DFT results

[PET-OMat-S (machine-learned potential)] SrZn₂Ga₃ (No. 191) (remark: without LO-TO splitting): ω_max(Γ) = 204 cm-1
[GGA-PBEsol] LaIrCuZn (No. 160) (remark: without LO-TO splitting): ω_max(Γ) = 235 cm-1
[GGA-PBEsol] Sr₂CuZnN (No. 123) (remark: without LO-TO splitting): ω_max(Γ) = 641 cm-1
[r²SCAN] gallium arsenide (remark: doubtful: the result may have an error that comes from the set-up or the analysis; without LO-TO splitting): ω_max(Γ) = 265 cm-1; vs experiment: highest zone-centre phonon = 268.2 cm⁻¹ (far-infrared ellipsometry)
[PET-OMat-S (machine-learned potential)] YTi4Mn5 (P4/mmm) (remark: without LO-TO splitting): ω_max(Γ) = 244 cm-1
[r²SCAN] ordered InAs₀.₇₅Sb₀.₂₅ (No. 160), -1.5% (0001) biaxial strain, out-of-plane dimension fixed (remark: without LO-TO splitting): ω_max(Γ) = 226 cm-1
[GGA-PBEsol] ordered Cd₀.₂Hg₀.₈Se₀.₆Te₀.₄ (No. 44), -0.8% (001) biaxial strain (remark: without LO-TO splitting): ω_max(Γ) = 170 cm-1
[rVV10] SICl (No. 1) (remark: doubtful: it relaxed to a cell whose proportions differ from the given one's by over 8%; without LO-TO splitting): ω_max(Γ) = 426 cm-1
[PET-OMat-S (machine-learned potential)] CaPtFeSi2 (I-4m2) (remark: without LO-TO splitting): ω_max(Γ) = 408 cm-1
[PET-MAD-S 1.6 (machine-learned potential)] ordered RbCd₀.₅Zn₀.₅F₃ (No. 225) (remark: without LO-TO splitting): ω_max(Γ) = 507 cm-1
[GGA-PBEsol] ordered Hg₀.₄Zn₀.₆S (No. 160), uniaxial strain ∥ [112̄0]: -1% (remark: without LO-TO splitting): ω_max(Γ) = 336 cm-1
[rVV10] InBiS₃ (No. 36) (remark: without LO-TO splitting): ω_max(Γ) = 275 cm-1